According to r2SCAN, GdFe₂B₂ (I4/mmm, #139) has a real part of the dielectric function at 633 nm of 1.3 and an Im(ε) at 633 nm of 16.
Experimentally, PdCu (Pm-3m) has a formation enthalpy of -25.3 kJ/mol. At the r2SCAN level, PdCu (R3̄m, #166) shows an E_f of -0.09 eV atom⁻¹.